Simulation summary

When a NbSb2(001)/SrBi2Ta2O9(100) junction is calculated with r2SCAN+rVV10 (remark: this method failed a lab check: work of separation), the interfacial work of separation is 2.63 J m-2. We ran r2SCAN+rVV10 on C32H30Si2 (No. 2) and found that its C11 is 11.8 GPa, its C12 is 7.2 GPa, its C13 is 6.5 GPa, its C22 is 15.5 GPa, its C23 is 6.7 GPa and its C33 is 16.3 GPa. As measured, Cu2ZnSnS4 (I-4) has a formation enthalpy of -468 kJ/mol (at 298 K, by reaction calorimetry from simple sulphides). We ran RPBE on kesterite-type copper zinc tin sulfide and found that its heat of formation is -0.41 eV per atom. We ran r2SCAN shifted to the HSE06 gap on ScTiSbO6 (No. 163) and found that its refractive index for 589 nm light polarised normal to the c axis is 2.18 and its RI at 589 nm (along c) is 2.06.